Simulation summary

Task: estimate the PBEsol result for zinc-blende ZnS (space group F-43m).
Answer: hole mass (harmonic mean over directions) 0.354 m_e
When ZnS (F-43m) is measured, the hole mass is 0.59 m_e (zincblende, 300 K).

Q: What does r2SCAN give for V₂MnB₂ (space group No. 127)?
A: The net moment is 0.00 μB per atom.

Task: estimate the r2SCAN+rVV10 result for LiGaCl4 (space group I-4).
Answer: density 2.43 g/cm³, energy above competing phases 6 meV/atom and cohesive energy 3.31 eV/atom

Task: estimate the PBEsol result for CaGaO (space group No. 129) (in the CaGaN lattice).
Answer: density of states within about 0.2 eV of the Fermi level 0.268 states/eV per atom, Drude plasma energy (mean over directions) 6.867 eV, Drude plasma energy (in the basal plane) 8.094 eV, Drude plasma energy (along c) 3.226 eV, resistivity times mean free path, ρλ (mean over directions) 12.13 10⁻¹⁶ Ω m² and resistivity times mean free path, ρλ (in the basal plane) 9.409 10⁻¹⁶ Ω m²

Task: estimate the r2SCAN result for Gd₂NpO₆ (space group No. 71).
Answer: density 9.29 g/cm³, energy above competing phases 19 meV/atom and cohesive energy 6.76 eV/atom

Task: estimate the LDA result for tetragonal PbTiO₃ (space group No. 99) (-2.4% biaxial strain parallel to (001), zero out-of-plane strain).
Answer: energy relative to the unstrained cell 19.73 meV/atom and mean in-plane stress, positive in tension -11.14 GPa

Task: estimate the r2SCAN result for half-Heusler LiAlSi (P = 7.5 GPa).
Answer: lattice constant a 5.728 Å, density 2.191 g/cm³, mean distance to the nearest neighbour 2.480 Å, shortest distance from Si to its first shell of neighbours 2.480 Å, longest distance from Si to its first shell of neighbours 2.480 Å and change in volume -8.954 %
When LiAlSi (F-43m) at ambient pressure is measured, a = 5.93 Å (experimental value quoted from Pearson's Handbook).

Q: What does HSE06@PBE give for NaZnAs (space group P4/nmm) (-1.5% biaxial strain in the (001) plane)?
A: The computed band gap is 1.22 eV.

Q: What does LDA give for a freestanding sheet of SnSSe (space group No. 186) (1 monolayer)?
A: The cleavage energy is 0.20 J/m².

Task: estimate the PBE result for NaH (space group Fm-3m).
Answer: bulk modulus 23 GPa
As measured, it has a bulk modulus of 19 GPa (NaCl).

Q: What does r2SCAN give for BaNi₂S₂ (space group No. 139)?
A: The share of sunlight that a flat surface absorbs is 67 % and the transmittance of daylight through a film 200 nm thick is 0.0 %.

Q: What does r2SCAN+U give for NiScO3 (space group C2/m)?
A: The largest atomic moment is 1.91 μB, the magnetisation is 0.00 T and the lead of parallel spins over the best other order is -51.4 meV per magnetic atom.

Task: estimate the r2SCAN result for NaTl (space group No. 63).
Answer: density 6.42 g/cm³, energy above competing phases 48 meV/atom, cohesive energy 1.70 eV/atom and states at Fermi level 0.47 per eV per atom

Q: What does HSE06 give for Ra₂Sr(O₂)₃ (space group No. 12)?
A: The computed least direct gap is 4.04 eV, the computed band gap with spin-orbit coupling is 4.04 eV, the density is 7.03 g/cm³ and the energy above competing phases is 27 meV/atom.

Q: What does r2SCAN give for IrAgCu₂ (space group No. 156)?
A: The energy of formation is 0.18 eV per atom.

Q: What does r2SCAN give for olivine-type Na₂BeF₄?
A: The energy of formation is -3.25 eV per atom.